| compound | cell volume [Å³], measured |
|---|---|
| Cd4OF6 (P42/nmc, 22 atoms per cell, 293 K, diffraction) | 304 |